First-principles data

HSE run on fluorite CaF₂, -1.5% biaxial strain parallel to (001), zero out-of-plane strain finished: calculated lowest direct bandgap = 9.914 eV [expt.: unstrained CaF2 (Fm-3m): smallest direct gap 12.1 eV (far-UV reflectance)]
PBEsol+DMFT at 600 K with a fixed double counting, paramagnetic run on Mn₂NiAuSb₂ (P4̄m2, #115), double counting: fixed, kelvin: 600 finished: paramagnetic DMFT band gap = 0.0 eV, largest dynamically screened local magnetic moment along a single axis in the paramagnetic phase (DMFT) = 3.9 μB, maximum instantaneous local moment along a single axis (DMFT) = 4.01 μB
r²SCAN run on Ba₅La₃As₆ (R3, #146) finished: calculated energy gap = 0.00 eV
r²SCAN run on LiRh (P6̄m2, #187) finished: crystallographic density D_x = 6.95 g/cm^3, E_coh per atom = 3.68 eV per atom, DOS(E_F) = 0.54 per eV per atom
r2SCAN+U run on CsFe₃O₄ (P4̄2c, #112) finished: crystallographic density D_x = 3.60 g/cm^3, E_compound − E_competing phases = 130 meV per atom
r²SCAN run on orthorhombic perovskite KCdF₃ finished: crystallographic density D_x = 4.28 g/cm^3, E_compound − E_competing phases = -30 meV per atom, E_coh per atom = 3.62 eV per atom
r²SCAN run on KInO₂ (R3̄m, #166) finished: calculated E_g^dir = 2.98 eV
r²SCAN run on TbTe (P6₃/mmc, #194) (remark: 4f moments left out) finished: total magnetic moment per atom = 0.00 μB per atom
GGA-PBEsol run on Cu3Al (Pmmn), (100) surface, 4.2 Å film finished: N(E) within ~0.2 eV of E_F = 0.429 states/eV per atom
HSE06@PBE run on SrCaF₄ (P4/mmm, #123) finished: calculated lowest direct bandgap = 8.905 eV
r²SCAN run on La₂Ti₂O₇ pyrochlore finished: crystallographic density D_x = 5.69 g/cm^3, E_compound − E_competing phases = 62 meV per atom, E_coh per atom = 6.95 eV per atom [expt.: La2Ti2O7 (monoclinic layered perovskite, P21): density 5.78 g/cm³ (theoretical density from unit cell)]
PBEsol+DMFT at 600 K with a fixed double counting run on HfV2H4 (I41/a) finished: magnetic-ion share of the DMFT DOS at the gap edge where that share is smaller (0 if gapless or if a wide band sets the gap) = 0.0 %
r2SCAN+U run on Ac₂CuFeO₆ (R3̄, #148) finished: cell volume per atom = 12.3 Å³ per atom
r²SCAN run on BaCu₂(BO₃)₂ (I4/mcm, #140) finished: crystallographic density D_x = 4.20 g/cm^3, E_compound − E_competing phases = 30 meV per atom, E_coh per atom = 5.66 eV per atom
r2SCAN+rVV10 run on FeVOF₆ (Cmc2₁, #36) finished: crystallographic density D_x = 3.20 g/cm^3, E_coh per atom = 4.74 eV per atom
rev-vdW-DF2 run on Bi₂GeTe₄ (R3̄m, #166) finished: crystallographic density D_x = 7.17 g/cm^3 [expt.: density 7.54 g/cm³ (hexagonal, experimental density)]